Within PBEsol, Ca3 Cl3 P1 (No. 221) is found to have a lowest optical phonon frequency at Γ (imaginary shown as negative) of 70.24 cm⁻¹, an average linear CTE at 300 K of 13.49 ppm/K, a Grüneisen γ(300 K) of 1.158, a molar heat capacity at constant pressure and 300 K of 166.39 J/(mol K) and a standard entropy at 298.15 K of 236.74 J/(mol K).
Within r2SCAN, In1 Ru1 Y2 (No. 123) is found to have a convex hull distance ΔE_hull of 0.0 meV per atom, a cohesive energy of 4.76 eV/atom, a DOS at EF of 0.40 per eV per atom, a band-structure Sommerfeld coefficient γ_band of 3.76 mJ/(mol K²) and a density ρ of 7.05 g/cc.
amorphous Si0.89Ca0.11O0.598N0.861 was studied in r2SCAN+rVV10 (remark: a learned potential made the glass), where its phonon entropy Sph (T = 300 K) equals 1.46 k_B per atom and its energy of zero-point motion equals 105 meV per atom.
Within PBEsol+DMFT, Al3 Ga2 Ni1 Sc3 (No. 189) is found to have a γel of 6.768 mJ/(mol K²).
Within r2SCAN+U, Cu1 Ni1 O2 (No. 12) is found to have a heat capacity Cv at 50 K of 9.2 J/(mol K), a heat capacity Cv at 100 K of 31.6 J/(mol K), a heat capacity Cv at 200 K of 64.4 J/(mol K), a heat capacity Cv at 298 K of 80.0 J/(mol K), a heat capacity Cv at 600 K of 94.0 J/(mol K) and a heat capacity Cv at 1000 K of 97.6 J/(mol K).
Within r2SCAN, Co2 La7 Zn2 (No. 65) is found to have a convex hull distance ΔE_hull of 108 meV per atom, a cohesive energy of 3.68 eV/atom, a DOS at EF of 1.14 per eV per atom, a band-structure Sommerfeld coefficient γ_band of 29.5 mJ/(mol K²) and a density ρ of 6.37 g/cc.
Within r2SCAN, chalcopyrite silver aluminum sulfide (AgAlS2) is found to have a vibrational entropy at 50 K of 20.8 J/(mol K), a vibrational entropy at 100 K of 47.6 J/(mol K), a vibrational entropy at 200 K of 92.0 J/(mol K), a vibrational entropy at 298 K of 124.8 J/(mol K), a vibrational entropy at 600 K of 189.6 J/(mol K) and a vibrational entropy at 1000 K of 239.6 J/(mol K).
Within r2SCAN+U, quadruple perovskite NaMn7O12 (No. 204) is found to have a convex hull distance ΔE_hull of 9 meV per atom, a DOS at EF of 0.19 per eV per atom, a band-structure Sommerfeld coefficient γ_band of 8.8 mJ/(mol K²) and a density ρ of 5.07 g/cc.
B2 cobalt monosilicide (CoSi) was studied in PBEsol+DMFT, where its γel equals 6.496 mJ/(mol K²). In experiments on CoSi (P213), the Sommerfeld coefficient is 1 mJ/(mol K²) (at a low temperature, from the heat capacity, on a single crystal).
Within r2SCAN, Br1 Mo1 S1 (No. 216) is found to have a vibrational entropy at 50 K of 6.9 J/(mol K), a vibrational entropy at 100 K of 24.9 J/(mol K), a vibrational entropy at 200 K of 58.2 J/(mol K), a vibrational entropy at 298 K of 83.4 J/(mol K), a vibrational entropy at 600 K of 132.0 J/(mol K) and a vibrational entropy at 1000 K of 169.5 J/(mol K).
Au2 Ir1 Y3 (No. 123) was studied in r2SCAN, where its convex hull distance ΔE_hull equals 27 meV per atom, its cohesive energy equals 5.29 eV/atom, its DOS at EF equals 0.58 per eV per atom, its band-structure Sommerfeld coefficient γ_band equals 8.16 mJ/(mol K²), its density ρ equals 10.74 g/cc and its formation enthalpy with spin-orbit coupling equals -0.912 eV/atom.
MnAs2O4 (P42/mbc) was studied in r2SCAN+U, where its vibrational entropy at 50 K equals 14.7 J/(mol K), its vibrational entropy at 100 K equals 47.6 J/(mol K), its vibrational entropy at 200 K equals 109.2 J/(mol K), its vibrational entropy at 298 K equals 159.6 J/(mol K), its vibrational entropy at 600 K equals 266.7 J/(mol K) and its vibrational entropy at 1000 K equals 352.1 J/(mol K).
Within PBEsol+DMFT, Heusler TiCo2Al (+2% uniaxial strain parallel to [001]) is found to have a γel of 15.128 mJ/(mol K²).
AsPO5 (P212121) was studied in r2SCAN, where its heat capacity Cv at 50 K equals 7.7 J/(mol K), its heat capacity Cv at 100 K equals 30.8 J/(mol K), its heat capacity Cv at 200 K equals 77.0 J/(mol K), its heat capacity Cv at 298 K equals 107.1 J/(mol K), its heat capacity Cv at 600 K equals 149.1 J/(mol K) and its heat capacity Cv at 1000 K equals 164.5 J/(mol K).
Cu3 Ga1 Zn1 (No. 63) was studied in r2SCAN, where its convex hull distance ΔE_hull equals 55 meV per atom, its cohesive energy equals 3.26 eV/atom, its DOS at EF equals 0.28 per eV per atom, its band-structure Sommerfeld coefficient γ_band equals 3.35 mJ/(mol K²) and its density ρ equals 8.38 g/cc.
Within r2SCAN, O7 Pd2 Sc2 (No. 227) is found to have a vibrational entropy at 50 K of 6 J/(mol K), a vibrational entropy at 100 K of 31 J/(mol K), a vibrational entropy at 200 K of 104 J/(mol K), a vibrational entropy at 298 K of 175 J/(mol K), a vibrational entropy at 600 K of 336 J/(mol K) and a vibrational entropy at 1000 K of 469 J/(mol K).
Ag4 Bi1 P10 (No. 160) was studied in r2SCAN, where its convex hull distance ΔE_hull equals 33 meV per atom, its cohesive energy equals 3.19 eV/atom, its DOS at EF equals 0.17 per eV per atom, its band-structure Sommerfeld coefficient γ_band equals 5.9 mJ/(mol K²), its density ρ equals 5.03 g/cc and its formation enthalpy with spin-orbit coupling equals -0.011 eV/atom.
Ag1 Ca1 Ga1 Sr1 (No. 216) was studied in r2SCAN, where its convex hull distance ΔE_hull equals 92 meV per atom, its cohesive energy equals 2.72 eV/atom, its DOS at EF equals 0.69 per eV per atom, its band-structure Sommerfeld coefficient γ_band equals 6.56 mJ/(mol K²) and its density ρ equals 4.68 g/cc.
Mn1 Ni3 Se3 Te1 (No. 160) was studied in PBEsol+DMFT, where its γel equals 11.488 mJ/(mol K²).
Within PBEsol+DMFT, B1 Gd1 Pd3 (No. 221) is found to have a γel of 6.460 mJ/(mol K²).
Ca1 Li2 Sn2 Te4 (No. 166) (element: Sn) was studied in a learned potential, harmonic, at constant volume, without any electrons' part, on a structure that the potential relaxed and DFT didn't, where its harmonic heat capacity at 298 K by a learned potential equals 213.3 J/(mol K).
Ca1 Co1 La2 Mg1 (No. 123) was studied in r2SCAN, where its convex hull distance ΔE_hull equals 78 meV per atom, its cohesive energy equals 3.28 eV/atom, its DOS at EF equals 0.81 per eV per atom, its band-structure Sommerfeld coefficient γ_band equals 9.55 mJ/(mol K²) and its density ρ equals 4.25 g/cc.
Within PBEsol+DMFT, Cr1 Ir5 V4 (No. 123) is found to have a γel of 34.58 mJ/(mol K²).
Within PBEsol+DMFT, As2 Hf6 Ni1 (No. 189) (lattice parameters set to Ti6NiAs2 values) is found to have a γel of 13.995 mJ/(mol K²).